Within HSE06, CdZn2Ti3 (Cmmm, No. 65) (remark: without LO-TO splitting) is found to have a highest Γ-point phonon frequency of 250 cm^-1. Within r²SCAN+rVV10, BiGeTe3 (P-31m, No. 162) (remark: without LO-TO splitting) is found to have a highest Γ-point phonon frequency of 289 cm^-1. Within r²SCAN+D3(BJ), Pt4TaSe8Te2 (P3m1, No. 156) (remark: without LO-TO splitting) is found to have a highest Γ-point phonon frequency of 233 cm^-1. TiPO4F (C2/c, No. 15) was studied in r2SCAN (remark: without LO-TO splitting), where its highest Γ-point phonon frequency equals 1148 cm^-1. Within PBEsol, Ga4HgSb4S (R3m, No. 160) (remark: without LO-TO splitting) is found to have a highest Γ-point phonon frequency of 329 cm^-1. Within r²SCAN0, AlCsO2 (I4/mmm, No. 139) (remark: without LO-TO splitting) is found to have a highest Γ-point phonon frequency of 885 cm^-1. Within r2SCAN, Ba3Au2Cd2As4 (P-3m1) (remark: without LO-TO splitting) is found to have a highest Γ-point phonon frequency of 169 cm^-1. inverse Heusler GaCoTi2 was studied in PBEsol (remark: without LO-TO splitting), where its highest Γ-point phonon frequency equals 278 cm^-1. CdBeMg2S4 (R3m, No. 160) was studied in PET-OMat-S (machine-learned potential) (remark: without LO-TO splitting), where its highest Γ-point phonon frequency equals 609 cm^-1. Within r2SCAN, AlGaSSe2 (Cc, No. 9) (ε_biax = -1.5% in the (001) plane) (remark: without LO-TO splitting) is found to have a highest Γ-point phonon frequency of 486 cm^-1. Ru2LaSi2N (I4/mmm, No. 139) (uniaxially strained by -1.5% along [110]) was studied in PBEsol (remark: without LO-TO splitting), where its highest Γ-point phonon frequency equals 978 cm^-1. Within r2SCAN, Zn2Rh3Sb (P-3m1, No. 164) (uniaxially strained by +3% along [11-20]) (remark: without LO-TO splitting) is found to have a highest Γ-point phonon frequency of 208 cm^-1. Within PBEsol, clinosafflorite (CoAs2) (remark: without LO-TO splitting) is found to have a highest Γ-point phonon frequency of 331 cm^-1. FeHfH (Pmma, No. 51) was studied in PBEsol (remark: without LO-TO splitting), where its highest Γ-point phonon frequency equals 1499 cm^-1. Within r²SCAN+D4, ordered Ba0.5Sr0.5O2 (Cmmm, No. 65) ((100) plane strained biaxially by +1%, remaining dimensions unchanged) (remark: without LO-TO splitting) is found to have a highest Γ-point phonon frequency of 921 cm^-1. C8H6S2 (P21/c, No. 14) was studied in r²SCAN+D3(BJ) (remark: without LO-TO splitting), where its highest Γ-point phonon frequency equals 3246 cm^-1. Within PBEsol, TaIr3Al2 (P4/mmm) (remark: without LO-TO splitting) is found to have a highest Γ-point phonon frequency of 418 cm^-1. ordered Tl2Sb0.5As0.5Bi (I-4, No. 82) was studied in PBEsol (remark: without LO-TO splitting), where its highest Γ-point phonon frequency equals 167 cm^-1. LiAl2O6H6Cl (P63/mcm, No. 193) was studied in r²SCAN+rVV10 (remark: without LO-TO splitting), where its highest Γ-point phonon frequency equals 3715 cm^-1. Within PBEsol, SnGeSi2O8 (Cmmm) (remark: without LO-TO splitting) is found to have a highest Γ-point phonon frequency of 860 cm^-1. PbAu2BaTe4 (I222, No. 23) was studied in PBEsol (remark: doubtful: it relaxed to a cell whose proportions differ from the given one's by over 8%; without LO-TO splitting), where its highest Γ-point phonon frequency equals 161 cm^-1. Within PBEsol, Al3InSc2N6 (P-3m1, No. 164) (ε_biax = +0.8% in the (0001) plane) (remark: without LO-TO splitting) is found to have a highest Γ-point phonon frequency of 723 cm^-1. Within PET-MAD-S 1.6 (machine-learned potential), ordered In0.4Al0.6P0.8Sb0.2 (Cm, No. 8) (remark: without LO-TO splitting) is found to have a highest Γ-point phonon frequency of 423 cm^-1. Within PET-OMAD-S (machine-learned potential), Zr2InAlC (P4/mmm) (remark: without LO-TO splitting) is found to have a highest Γ-point phonon frequency of 758 cm^-1. CdO (P63/m, No. 176) was studied in r2SCAN (remark: without LO-TO splitting), where its highest Γ-point phonon frequency equals 549 cm^-1. Measurements on CdO (rocksalt, Fm-3m) find a highest zone-centre phonon of 262 cm⁻¹ (infrared measurements). SnGaAg2Sr (Imm2, No. 44) was studied in HSE06 (remark: without LO-TO splitting), where its highest Γ-point phonon frequency equals 195 cm^-1. Al3Na4Si3O12I (P-43n, No. 218) was studied in r2SCAN (remark: without LO-TO splitting), where its highest Γ-point phonon frequency equals 1094 cm^-1. Within PET-OMat-S (machine-learned potential), AlZn2MgCa (I-4m2, No. 119) (ε_biax = -1.5% in the (001) plane) (remark: without LO-TO splitting) is found to have a highest Γ-point phonon frequency of 280 cm^-1. GaRh2Pt (Cmmm, No. 65) was studied in PET-MAD-S 1.6 (machine-learned potential) (remark: without LO-TO splitting), where its highest Γ-point phonon frequency equals 256 cm^-1. Within BEEF-vdW, KrH2 (P42/mnm, No. 136) (remark: without LO-TO splitting) is found to have a highest Γ-point phonon frequency of 4457 cm^-1. Within PBEsol+D3(BJ), CaBaP (P4/nmm, No. 129) (remark: without LO-TO splitting) is found to have a highest Γ-point phonon frequency of 258 cm^-1. SbPF6 (Pm, No. 6) was studied in r²SCAN+rVV10 (remark: has imaginary modes; without LO-TO splitting), where its highest Γ-point phonon frequency equals 817 cm^-1.